1. Nb₆S₅Te₃Tl (space group #174), (123̄1) face: r2SCAN+rVV10 surface energy γ 1.0 J m-2
2. AsBiCd₂Rb₂ (space group #99): r2SCAN+rVV10 mh* (ab plane) 0.23 m_0, hole mass parallel to the c-axis 7.1 m_0
3. SrMo2(PO4)3 (space group P-1): r2SCAN+U computed E_gap 1.4 eV
4. Ga₂MnSc₈ (space group #71): r2SCAN meta-GGA net magnetic moment μ 0.0 μB/atom
5. Ag₅BiS₄ (space group #59): r2SCAN meta-GGA effective mass of electrons 0.26 m_0
6. Ag₂AsNi₂O₆ (space group #12): HSE06 hybrid DFT computed bandgap Eg for a single spin orientation 3.27 eV
7. ilmenite-type CaPbO3 (space group R-3): HSE06 hybrid DFT wavenumber of the lowest-lying optical phonon at the Brillouin zone centre (negative if imaginary) 104.6 cm^-1
8. AuSbY (space group #194): r2SCAN meta-GGA (ρλ)_max (worst transport axis) 518 ×10⁻¹⁶ Ω m²
9. B₈Fe₂Ru₁₈Ti₉ (space group #127): r2SCAN meta-GGA cell volume per atom 12 Å^3/atom [expt.: volume 12.32 Å³/atom (293 K, diffraction)]
10. Ag2ZnGeS4 (space group Pc): PBEsol+D3(BJ) cell volume per atom 20 Å^3/atom
11. InNbSn (space group #14): r2SCAN meta-GGA net magnetic moment μ 0.0 μB/atom
12. R-3m Bi(01-12) on Cmc21 Ag2GeS3(110): r2SCAN+rVV10 (remark: this method failed a lab check: work of separation) ideal work of separation (W_sep) 0.56 J m-2